Calculated properties

When Al3Y2 (Cmcm, No. 63) (on the lattice of Y2Ga3) is calculated with HISS, the average DOS within approximately ±0.2 eV of the Fermi level is 0.453 states/eV per atom.
We ran vdW-DF-cx on CaZnGe (P4/nmm) and found that its calculated bandgap is 0.00 eV.
When Cl8Li2PaPb (P-1, No. 2) is calculated with r²SCAN+rVV10, the magnetization M is 0.08 μ_B/atom.
When AgAs3La2Ni4 (P-4m2, No. 115) is calculated with r²SCAN, the formation enthalpy is -0.76 eV/atom.
We ran r²SCAN on Ge3NbSr (P63/mmc, No. 194) and found that its small-sphere absorption in water over the 400–700 nm range is 12 μm²/μm³ and its small-sphere absorption in water over the 700–1350 nm range is 4.5 μm²/μm³.
When a Ru (10-11) contact to 1L-phosphorene is calculated with r²SCAN+rVV10 with HSE06 band edges (remark: the sheet didn't stay whole; this method failed a lab check: a barrier's change between two contacts, against spectra), the n-type barrier height is 0.543 eV and the p-type barrier height is 0.974 eV.
When AgF5Ni (C2/c, No. 15) is calculated with r²SCAN+U, the ratio of bulk modulus to shear modulus is 2.10, the P-wave velocity VP is 3.87 km s⁻¹, the sound velocity vT (shear mode) is 2.09 km s⁻¹, the Debye sound velocity vD is 2.33 km s⁻¹, the Debye temp. is 294 K and the theoretical minimum κL is 0.80 W/m·K.
We ran HSE on wolframite-type O4ScTa(011) surface (top layer O, then Sc, from the bulk band edges) and found that its surface ionization potential is 7.14 eV.
When AuB (P4/nmm, No. 129) is calculated with r²SCAN, the basal-plane ρλ is 14.55 10⁻¹⁶ Ω m² and the ρ0λ along c is 7.968 10⁻¹⁶ Ω m².
We ran r²SCAN+SOC on Th2O(AsO3)(AsO4) (Cm) and found that its valence-band spin splitting is 41 meV, its spin-splitting parameter α of the valence band is 0.18 eV Å, its SOC-induced conduction-band spin splitting is 0.00 meV and its k-linear conduction-band spin-splitting coefficient is 0.05 eV Å.
When Nb2O8ZnZr (P2, No. 3) is calculated with r²SCAN, the volumetric mass density is 5.59 g cm⁻³, the decomposition energy ΔEd (compound minus competing phases) is 34 meV atom⁻¹ and the atomization energy per atom is 6.45 eV/atom.
When BaS2Sn (P21/c, No. 14) is calculated with SCAN, the formation enthalpy is -1.50 eV/atom.
We ran r²SCAN+rVV10 with HSE06 band edges on a film of hexagonal MgB2 (0001) on rhombohedral InSe (0001) (remark: this method failed a lab check: a barrier's change between two metals on one substrate) and found that its n-type barrier height is 0.845 eV and its p-type barrier height is 0.278 eV.
We ran r²SCAN+D3(BJ) on AlPS2Se2 (C2, No. 5) and found that its lowest zone-centre optic mode frequency (negative when imaginary) is 68.62 cm⁻¹, its ε∞ (isotropic average) is 5.452 and its directionally averaged long-wavelength refractive index is 2.335.
When Pt8Ta (I4/mmm, No. 139) is calculated with r²SCAN, the unit-cell edge length a is 8.404 Å, the unit-cell edge length c is 3.929 Å, the volumetric mass density is 20.85 g cm⁻³, the average nearest-neighbor distance is 2.748 Å, the shortest Pt–neighbor distance in the first coordination shell is 2.725 Å and the first-shell Pt bond distance (max.) is 2.868 Å.
We ran r²SCAN+rVV10 on Fm-3m CaF2(111) on C2/c Nb2O5(111) and found that its work of interfacial separation is 0.970 J/m2, its smallest cross-interface atomic separation is 2.11 Å and its interfacial dipole shift is -0.579 eV.
When rock-salt ScS (Fm-3m) (spin-orbit: if heavy) is calculated with isotropic Eliashberg theory in r²SCAN, the Tc (isotropic Migdal–Eliashberg) is 8.5 K. In the lab, ScS (Fm-3m) shows a superconducting temperature of 4.8 K (by specific heat, on a polycrystal).
We ran r²SCAN+rVV10 on GaUI6 (C2/m) and found that its formation enthalpy is -0.77 eV/atom.
We ran r²SCAN on a self-trapped hole in B6CaO18Sr6Zr (R-3, No. 148) and found that its energy gain of the trapped state over the delocalized state is 1.06 eV, its level position above the VBM is 2.52 eV and its energy cost of the lattice distortion is 1.46 eV.
When CoSe3V (Ama2, No. 40) is calculated with r²SCAN+rVV10 shifted to the HSE06 gap, the static refractive index n(0) is 4.38, the electronic dielectric constant is 19.2, the refractive index at 589 nm is 2.95, the zero-frequency electronic birefringence Δn(0) is 1.513, the optical anisotropy Δn (589 nm) is 0.732 and the direct absorption edge (α = 1 μm⁻¹) is 0.96 eV.
When FPb3Sr5 (I4/mcm, No. 140) is calculated with r²SCAN, the mean atomic volume is 33.8 Å³ per atom.
We ran r²SCAN+rVV10 on BrCa4PSe2 (P2/m, No. 10) and found that its mean atomic volume is 25.9 Å³ per atom.
When Ir2Pt7 (P-31m, No. 162) is calculated with SevenNet-0 (machine-learned potential), the formation enthalpy is 0.04 eV/atom.
We ran r²SCAN+rVV10 on Cs3HS2(011) surface (P21/c, No. 14) (remark: perhaps lowered by a distortion) and found that its surface energy σ is 0.22 J/m2.
When In3Ga3N2P2As2 (P1) is calculated with PET-MAD-S 1.6 (machine-learned potential), the mean atomic volume is 19.9 Å³ per atom.
We ran vdW-DF-cx on an Au atom occupying an In lattice site (AuIn) in delafossite AgInO2 (1 in 7) (remark: doubtful: it includes the strain energy of another functional's geometry) and found that its ΔE_sub is 5.05 eV.
We ran r²SCAN on LiO3SrTl (P21/m, No. 11) and found that its ΔE_hull is 27 meV atom⁻¹, its atomization energy per atom is 4.17 eV/atom, its volumetric mass density is 6.91 g cm⁻³ and its DFT+SOC formation energy is -1.826 eV/atom.
When AlMg2S8Ti3 (R-3m, No. 166) is calculated with r²SCAN, the calculated bandgap is 0.00 eV.
We ran HSE06+SOC on holes in CdIn4P4Se (R3m, No. 160) and found that its peak thermoelectric power factor per relaxation time at 300 K is 5.0 ×10¹⁰ W/(m K² s), its peak thermoelectric power factor per relaxation time at 600 K is 17 ×10¹⁰ W/(m K² s) and its peak thermoelectric power factor per relaxation time at 900 K is 32 ×10¹⁰ W/(m K² s).
We ran r²SCAN+rVV10 on K4Y3US8 (R-3m) and found that its dNN(Y–S) is 2.76 Å, its dNN(U–S) is 2.82 Å and its dNN(K–S) is 3.14 Å.
We ran r²SCAN with HSE06 band edges on N on O's site in Ba2Sc2(B2O5)(BO3)2 (C2/c) (site 4e at 0 0.58 0.25) and found that its (1+/0) defect level below the bottom of the conduction band is 4.77 eV, its (0/1-) defect level above the top of the valence band is 2.12 eV and its (0/1-) defect level below the bottom of the conduction band is 3.20 eV.
We ran r²SCAN on Y2Sc2Sn2O (I4/mmm) and found that its L* is 75, its color coordinate a* is -4, its CIELAB yellow-blue coordinate b* is 11 and its CIELAB chroma is 11.